formula & space group & case & functional & remark & result & experiment \\
\hline
CdO & Fm-3m & partner: SrTiO3(001) & DFT (PBEsol) & - & work of adhesion to SrTiO3(001) by PBEsol 1.07 J/m² & - \\
Ca4Au3Ge & Pmm2 & - & r2SCAN meta-GGA & - & shear modulus 21.5 GPa; Young's modulus 56.6 GPa; Poisson ratio 0.32; density 6.83 g/cm³; hydrostatic bulk modulus 50.8 GPa; universal anisotropy index 0.78 & - \\
Ta3W2Mo & P2/m & - & HSE06 hybrid DFT & - & lowest optical phonon at the zone centre (negative if imaginary) 104.5 cm⁻¹ & - \\
a-Fe$_{0.6}$Y$_{0.19}$Si$_{0.07}$B$_{0.14}$ & - & - & r2SCAN meta-GGA & a learned potential made the glass & density 6.12 g/cm³ & - \\
orthorhombic lithium indium diselenide & - & magnesium-on-indium substitution (Mg$_{In}$), in the growth that favours it most & r2SCAN+rVV10 with HSE06 band edges & - & formation energy with Fermi level in mid gap 0.36 eV & - \\
anticotunnite lithium oxide & - & +1.2% biaxial strain in the (001) plane & DFT (PBEsol) & - & lowest optical phonon at the zone centre (negative if imaginary) 158.1 cm⁻¹; mean electronic relative permittivity 3.101; long-wavelength refractive index (mean over directions) 1.761 & unstrained Li2O (Fm-3m): electronic permittivity 2.68 (infrared reflectivity), refractive index 1.644 (at 589.3 nm, 293 K) \\
Bi2 Mn1 O8 Pd3 & #2 & - & r2SCAN+U & - & elastic constant (C44) 65.8 GPa; elastic constant (C55) 58.8 GPa; elastic constant (C66) 43.7 GPa; elastic constant (C14) 14.5 GPa; elastic constant (C15) -11.9 GPa; elastic constant (C16) -0.8 GPa & - \\
CsNH$_2$SO$_3$ (cesium sulfamate) & #14 & (100) facet, top layer O, then Cs, from the bulk band edges & r2SCAN meta-GGA & - & surface electron affinity 0.52 eV & - \\
Ni1 Ru1 Sc6 & #139 & - & r2SCAN meta-GGA & - & magnon bandwidth 657 meV & - \\
Bi1 La1 O3 & #14 & neutral missing lanthanum atom (v$_{La}$), 40-atom cell & DFT (PBEsol) & - & net spin moment of the cell 1 μB; largest spin moment on one atom 0.196 μB & - \\
Cd1 K2 Sn1 & #63 & - & DFT-LDA & - & bulk modulus 19 GPa & - \\
O14 P5 Sc1 & #62 & - & HSE06 hybrid DFT & - & calculated band gap 6.56 eV & - \\
Au1 Hf1 Zn1 Zr1 & #38 & - & r2SCAN meta-GGA & - & field gradient Vzz (Hf) -9.99 ×10²¹ V/m²; quadrupole coupling size (Hf) 814 MHz; highest NQR line (Hf) 172 MHz; field gradient Vzz (Zr) -5.98 ×10²¹ V/m²; field gradient's asymmetry (Zr) 0.41 & - \\
Fe1 In1 O6 Pt1 & #102 & - & r2SCAN+U & - & shear modulus 61.5 GPa; Young's modulus 166 GPa; Poisson ratio 0.35; density 7.44 g/cm³; hydrostatic bulk modulus 178 GPa; universal anisotropy index 3.9 & - \\
rock-salt GaP & Fm-3m & - & HSE06 hybrid DFT & - & volume 16.7 Å³/atom & GaP (F-43m): volume 20.24 Å³/atom (diffraction) \\
ordered GeTe$_{0.8}$Se$_{0.2}$ & #12 & - & r2SCAN+rVV10 & - & energy above hull 61 meV/atom; cohesive energy 3.34 eV/atom; density 6.27 g/cm³; formation energy with spin-orbit coupling -0.036 eV/atom & - \\